First-principles data

Within r²SCAN+rVV10, rhombohedral SnS2 (space group No. 166) is found to have a thermal expansion coefficient along the a axis at 300 K of 8.4 10⁻⁶/K, an axial thermal expansivity (1/b)(db/dT) at 300 K of 8.4 10⁻⁶/K and an axial thermal expansivity α_c at 300 K of 16.9 10⁻⁶/K.

Within r2SCAN, delafossite ScCuO2 (space group No. 166) is found to have a thermal expansion coefficient along the a axis at 300 K of 6.2 10⁻⁶/K, an axial thermal expansivity (1/b)(db/dT) at 300 K of 6.2 10⁻⁶/K and an axial thermal expansivity α_c at 300 K of -0.8 10⁻⁶/K.

orthorhombic InBiO3 (space group No. 33) was studied in r2SCAN, where its thermal expansion coefficient along the a axis at 300 K equals 3.1 10⁻⁶/K, its axial thermal expansivity (1/b)(db/dT) at 300 K equals 15.6 10⁻⁶/K and its axial thermal expansivity α_c at 300 K equals 10.3 10⁻⁶/K.

CuAu-ordered GaInP2 was studied in r2SCAN, where its thermal expansion coefficient along the a axis at 300 K equals 5.5 10⁻⁶/K, its axial thermal expansivity (1/b)(db/dT) at 300 K equals 5.5 10⁻⁶/K and its axial thermal expansivity α_c at 300 K equals 4.9 10⁻⁶/K.

Within r2SCAN, monoclinic B4C (space group No. 8) is found to have a thermal expansion coefficient along the a axis at 300 K of 2.5 10⁻⁶/K, an axial thermal expansivity (1/b)(db/dT) at 300 K of 2.3 10⁻⁶/K and an axial thermal expansivity α_c at 300 K of 2.2 10⁻⁶/K. As measured, B4C (R-3m) has a linear thermal expansion coefficient of 4.5 10⁻⁶/K (average). As measured, B4C (rhombohedral boron carbide, R-3m) has a linear thermal expansion coefficient of 6 10⁻⁶/K (ceramic, 298 to 1273 K, dilatometry).

Within r2SCAN, spinel Cu2GeO4 (space group No. 141) is found to have a thermal expansion coefficient along the a axis at 300 K of 1.7 10⁻⁶/K, an axial thermal expansivity (1/b)(db/dT) at 300 K of 1.7 10⁻⁶/K and an axial thermal expansivity α_c at 300 K of 22.0 10⁻⁶/K.

orthorhombic Sc2CaO4 (space group No. 62) was studied in r2SCAN, where its thermal expansion coefficient along the a axis at 300 K equals 12.9 10⁻⁶/K, its axial thermal expansivity (1/b)(db/dT) at 300 K equals 8.9 10⁻⁶/K and its axial thermal expansivity α_c at 300 K equals 8.4 10⁻⁶/K.

monoclinic GaScO3 (space group No. 15) was studied in r2SCAN, where its thermal expansion coefficient along the a axis at 300 K equals 4.5 10⁻⁶/K, its axial thermal expansivity (1/b)(db/dT) at 300 K equals 5.3 10⁻⁶/K and its axial thermal expansivity α_c at 300 K equals 3.4 10⁻⁶/K.